DFT results

ZrTiSe4 in P2/m, -2% biaxial strain in the (001) plane / HSE06+D3(BJ) / density of states within about 0.2 eV of the Fermi level 0.077 states/eV per atom / energy relative to the unstrained cell 6.168 meV/atom / mean in-plane stress, positive in tension -2.292 GPa
BaMn2Sb2 in I4/mmm, +3% uniaxial strain along [100] / DFT (LDA) (remark: not the ground state) / density of states within about 0.2 eV of the Fermi level 1.046 states/eV per atom / spin polarisation near the Fermi level -36.86 % / largest spin moment on one atom 3.173 μB [measured: BaMn2Sb2 (I4/mmm): ordered moment = 3.83 μB (for Mn, at 6 K, by neutron diffraction, on a single crystal)]
orthorhombic TaNbMo$_2$P$_4$ in Pmm2, No. 25 / WC / density of states within about 0.2 eV of the Fermi level 0.428 states/eV per atom
hexagonal YRuSi in P$\bar{6}$m2, No. 187 / HSE12s+SOC / density of states within about 0.2 eV of the Fermi level 0.630 states/eV per atom / mean Fermi velocity 4.458 10⁵ m/s
hexagonal FeNiAs in P$\bar{6}$2m, No. 189, parallel spin alignment / PBEsol+SOC / density of states within about 0.2 eV of the Fermi level 0.791 states/eV per atom / largest spin moment on one atom 1.511 μB / largest orbital moment on one atom, in size 0.048 μB
orthorhombic MoRu$_2$Al$_6$ in Fmmm, No. 69 / DFT (LDA) / density of states within about 0.2 eV of the Fermi level 0.698 states/eV per atom
Sr3GaO in Pm-3m / WC / density of states within about 0.2 eV of the Fermi level 1.001 states/eV per atom
cubic Mg$_2$LaAg in F$\bar{4}$3m, No. 216 / vdW-DF-C09 / density of states within about 0.2 eV of the Fermi level 0.480 states/eV per atom / mean Fermi velocity 3.589 10⁵ m/s
Pt2Cu in P63/mmc / DFT-r2SCAN / density of states within about 0.2 eV of the Fermi level 0.848 states/eV per atom / Drude plasma energy (mean over directions) 7.501 eV / Drude plasma energy (in the basal plane) 8.184 eV / Drude plasma energy (along c) 5.905 eV / resistivity times mean free path, ρλ (mean over directions) 5.902 10⁻¹⁶ Ω m² / resistivity times mean free path, ρλ (in the basal plane) 5.293 10⁻¹⁶ Ω m²
monoclinic Au$_3$Ag$_6$In$_2$ (100) surface in C2/m, No. 12, 8.7-Å-thick slab / DFT-PBEsol (remark: doubtful) / density of states within about 0.2 eV of the Fermi level 0.265 states/eV per atom
rhombohedral MnGeTe$_3$ in R$\bar{3}$, No. 148, two-dimensional (2D) nanosheet, 2-layer-thick film / mBEEF / density of states within about 0.2 eV of the Fermi level 0.427 states/eV per atom / spin polarisation near the Fermi level 99.88 % / largest spin moment on one atom 4.184 μB
LaLi3Al2 in P6/mmm, +0.5% uniaxial strain along [11-20] / DFT (LDA) (remark: doubtful: the cells may differ in a second way, such as a distortion that only some of them made, so their differences needn't come from the stated change) / density of states within about 0.2 eV of the Fermi level 0.715 states/eV per atom
Sr2Ag3Al in Cm / DFT-HSE06 / density of states within about 0.2 eV of the Fermi level 0.503 states/eV per atom
hexagonal CrS in P6$_3$/mmc, No. 194 / DFT-PBEsol (remark: not the ground state) / density of states within about 0.2 eV of the Fermi level 0.745 states/eV per atom / mean Fermi velocity 3.136 10⁵ m/s / spin polarisation near the Fermi level -0.15 % / largest spin moment on one atom 2.202 μB [measured: CrS (monoclinic, C2/c): ordered moment = 3.4 μB (for Cr, neutron diffraction)]
hexagonal Ta$_4$GaAlC$_2$ in P$\bar{6}$m2, No. 187 / DFT-HSE06 / density of states within about 0.2 eV of the Fermi level 0.291 states/eV per atom
orthorhombic Sc$_3$Ir$_2$Co (010) surface in Cmmm, No. 65, 6.7-Å-thick slab / DFT-r2SCAN / density of states within about 0.2 eV of the Fermi level 0.696 states/eV per atom / spin polarisation near the Fermi level -25.25 % / largest spin moment on one atom 1.562 μB
rhombohedral Mo$_2$Si$_3$C$_5$ in R3m, No. 160, (0001)-plane biaxial strain: -1% / DFT-r2SCAN / density of states within about 0.2 eV of the Fermi level 0.365 states/eV per atom / energy relative to the unstrained cell 3.253 meV/atom / mean in-plane stress, positive in tension -4.888 GPa
tetragonal CuAuSn in I4/mmm, No. 139, [100] axis strained uniaxially by +3.6% / MS1 / density of states within about 0.2 eV of the Fermi level 0.302 states/eV per atom
triclinic TaMoW$_8$ in P$\bar{1}$, No. 2 / rev-vdW-DF2 / density of states within about 0.2 eV of the Fermi level 0.408 states/eV per atom
monoclinic TiRh$_2$Al$_3$ in Pm, No. 6 / DFT-r2SCAN / density of states within about 0.2 eV of the Fermi level 0.462 states/eV per atom / Drude plasma energy (mean over directions) 3.111 eV / resistivity times mean free path, ρλ (mean over directions) 18.64 10⁻¹⁶ Ω m²
tetragonal MoV$_2$N in P4/nmm, No. 129 / OFR2 / density of states within about 0.2 eV of the Fermi level 0.652 states/eV per atom
orthorhombic YZr$_2$Ge$_4$ in Immm, No. 71 / DFT-PBEsol / density of states within about 0.2 eV of the Fermi level 0.444 states/eV per atom
PbSi7C2 in Cm / LAK / density of states within about 0.2 eV of the Fermi level 0.022 states/eV per atom
HfVS2Se2 in C2/m / rVV10 / density of states within about 0.2 eV of the Fermi level 0.469 states/eV per atom / spin polarisation near the Fermi level 83.35 % / largest spin moment on one atom 1.143 μB